Computed values

[r2SCAN meta-GGA] FeSi (space group Pm-3m): ΔHf = -0.27 eV per atom [lab value: FeSi (P213): formation enthalpy = -80.3 kJ/mol, or -0.416 eV/atom (298 K)]
[SevenNet-l3i5+D3(BJ) (machine-learned potential)] C6H8Al2O4 (space group P-1): ΔHf = -0.80 eV per atom
[r2SCAN meta-GGA] Lu5Ge3 (space group P63/mcm): ΔHf = -0.87 eV per atom [lab value: formation enthalpy = -744.8 kJ/mol (298.15 K)]
[r²SCAN+rVV10] LaCu2AlS4 (space group P3121): ΔHf = -1.31 eV per atom
[r2SCAN meta-GGA] Ti3NbGa2N2 (space group P3m1): ΔHf = -1.21 eV per atom
[OFR2] ZrRhP (space group Pnma) (remark: doubtful: it includes the strain energy of another functional's geometry): ΔHf = -1.32 eV per atom
[r2SCAN meta-GGA] Cu2Nb2O7 (space group C2/m): ΔHf = -2.06 eV per atom
[MACE-MPA-0 (machine-learned potential)] CoAu2Ni2 (space group I4mm): ΔHf = 0.13 eV per atom
[r2SCAN meta-GGA] Ti3NbN (space group C2/m): ΔHf = -0.80 eV per atom
[SevenNet-0 (machine-learned potential)] Pd4MnNi4 (space group I4/mmm): ΔHf = -0.01 eV per atom
[r2SCAN meta-GGA] WRu2In (space group Fm-3m): ΔHf = 0.10 eV per atom
[r2SCAN meta-GGA] SrCuCl4 (space group I4/mcm): ΔHf = -1.74 eV per atom
[r2SCAN meta-GGA] PrO (space group Fm-3m): ΔHf = -2.90 eV per atom
[HSE06+D3] cubic CsCaCl3: ΔHf = -2.61 eV per atom
[MACE-MPA-0 (machine-learned potential)] LaSc2O4I (space group P4/mmm): ΔHf = -3.21 eV per atom
[r2SCAN meta-GGA] BaCuAl3Si3O12 (space group P-3): ΔHf = -2.98 eV per atom